Calculated properties

Formula  Space group  System  Functional  Result  observed
bcc Nb  -  -  PBEsol  atomic volume 17.5 Å³ per atom  volume 18.07 Å³/atom (diffraction)
radium gallium rhenium nitride RaGaReN4  I-4, no. 82  -  r2SCAN  formation energy per atom -0.53 eV/atom  -
intermetallic TaWCo6  P-6m2, no. 187  -  PBEsol  atomic volume 11.3 Å³ per atom  -
SbOCl  P21/m, no. 11  -  the Bethe-Salpeter equation (on r²SCAN's bands)  BSE binding energy of the lowest singlet exciton 0.335 eV; energy separation from S_1 to the first bright excitonic state 0.000 meV; energy spacing from the lowest singlet exciton (S_1) to the first nondark one 0.000 meV  -
Nd2Sb3Te  P4mm  -  r²SCAN+rVV10  formation energy per atom -1.10 eV/atom  -
orthorhombic Sc2Mo3O12  -  -  r²SCAN, of the electrons alone, at long wavelengths  refr. index 1.783; optical birefringence 0.031  -
barium iron oxide Ba2Fe2O5  I-42m, no. 121  -  r²SCAN+rVV10  density ρ 5.90 g cm⁻³; cohesive energy (E_coh) 5.51 eV/atom  -
barium lead hafnium oxide Ba2PbHfO6  R-3, no. 148  -  HSE06  calculated minimum direct band gap 4.09 eV; density ρ 8.39 g cm⁻³  -
Ag2GeS3  Cc, no. 9  -  r2SCAN  formation energy per atom -0.29 eV/atom  Ag2GeS3 (Cmc21): formation enthalpy -198 kJ/mol (298 K, EMF)
Be  P63/mmc, no. 194  external pressure of 2.5 GPa  PBE+D3  ρ_0λ along c 24.95 10⁻¹⁶ Ω m²  -
barium calcium zirconium oxide BaCa3Zr4O12  Im-3, no. 204  -  r2SCAN  atomic volume 13.5 Å³ per atom  -
zirconium nickel ruthenium boride ZrNiRu2B2  Cmmm, no. 65  -  r2SCAN  density ρ 8.74 g cm⁻³; cohesive energy (E_coh) 6.45 eV/atom; density of states at the Fermi energy 0.433 per eV per atom  -